Simulation summary

SrCePuN3 in P21/m by HSE06 -> calculated Eg^dir 0.94 eV
FePTe in P21/c by HSE06 -> calculated Eg^dir 1.86 eV, calculated SOC-corrected band gap 1.71 eV, calculated minimum vertical band gap in the presence of SOC 1.85 eV
C6H8MnN8O4 in Pnnm by HSE06 -> calculated Eg^dir 3.50 eV
Ca2La2NiO6(O2) in P21/c by HSE06 -> calculated Eg^dir 2.82 eV, calculated SOC-corrected band gap 2.76 eV
barium thioaluminate in Cccm by HSE06 -> calculated Eg^dir 4.80 eV, calculated SOC-corrected band gap 4.78 eV [measured: BaAl2S4 (cubic, Pa-3): band gap 4.1 eV]
AgAlTeS in Cc by HSEsol -> calculated Eg^dir 2.36 eV, calculated SOC-corrected band gap 2.30 eV, crystallographic density Dx 4.91 g/cc, energy above the lowest-energy combination of other phases 54 meV atom⁻¹
strontium zinc oxide in Pnma by HSE06 -> calculated Eg^dir 3.90 eV [measured: SrZnO2 (Pnma): band gap 3.95 eV (nanostructure, optical absorption edge)]
CuPtO2 in Pmna by r²SCAN+U -> calculated Eg^dir 1.14 eV, calculated SOC-corrected band gap 0.79 eV
RbSCl3 in P-1 by HSE06 -> calculated Eg^dir 3.49 eV, calculated SOC-corrected band gap 3.40 eV
Sr3Hf2O7 in Ccce by HSE06 -> calculated Eg^dir 5.79 eV, calculated SOC-corrected band gap 5.75 eV
CsRbAu2O2 in Amm2 by HSE06 -> calculated Eg^dir 2.44 eV, calculated SOC-corrected band gap 2.31 eV, calculated minimum vertical band gap in the presence of SOC 2.37 eV
barium oxide in P4/nmm by r²SCAN -> calculated Eg^dir 4.18 eV [measured: BaO (NaCl type, Fm-3m): smallest direct gap 3.98 eV (single crystal, 2 K, direct gap at X point)]